Measured properties

Researchers measured C10H7Br5O2 (Cc, 96 atoms per cell, 90 K, diffraction) and found that its cell volume is 1372 Å³.
When LaGe (Cmcm, Z = 8, diffraction) is measured, the cell volume is 423.3 Å³.
Researchers measured HgSe (zinc blende, F-43m, 8 atoms per cell, 300 K) and found that its cell volume is 223.6 Å³.
When CdMo6Se8 (rhombohedral, R-3, 45 atoms per cell, hexagonal axes) is measured, the cell volume is 926.9 Å³.
When Nb4Ni2C (eta (filled Ti2Ni type), Fd-3m, 112 atoms per cell) is measured, the cell volume is 1569 Å³.
Researchers measured MgB2 (hexagonal, P6/mmm, Z = 1, polycrystal, powder XRD) and found that its cell volume is 29.08 Å³.
When Nb3As (Ti3P type, P42/n, Z = 8, X-ray diffraction) is measured, the cell volume is 550.9 Å³.
Researchers measured Cs2PaCl6 (K2GeF6 type, P-3m1, Z = 1) and found that its cell volume is 298.6 Å³.
When Mg3Pb3TeP2O14 (trigonal, P321, Z = 1, polycrystal) is measured, the cell volume is 318.6 Å³.
Researchers measured HoSb (NaCl type, Fm-3m, 8 atoms per cell) and found that its cell volume is 230.3 Å³.
When Nb3Sn (A15, Pm-3n, Z = 2, cubic phase) is measured, the cell volume is 148.3 Å³.
When NdFe12B6 (SrNi12B6 type, metastable, R-3m, hexagonal axes, 57 atoms per cell) is measured, the cell volume is 602.5 Å³.
When ZrTiAs (La2Sb type, I4/mmm, Z = 4) is measured, the cell volume is 212.9 Å³.
When Ba4AgAuO6 (Cmcm, 48 atoms per cell, diffraction) is measured, the cell volume is 874.7 Å³.
Researchers measured MgH2 (P42/mnm, Z = 2, 300 K, synchrotron powder XRD) and found that its cell volume is 61.7 Å³.
When ZnP2H6O5 (P21/c, Z = 4, diffraction) is measured, the cell volume is 575.3 Å³.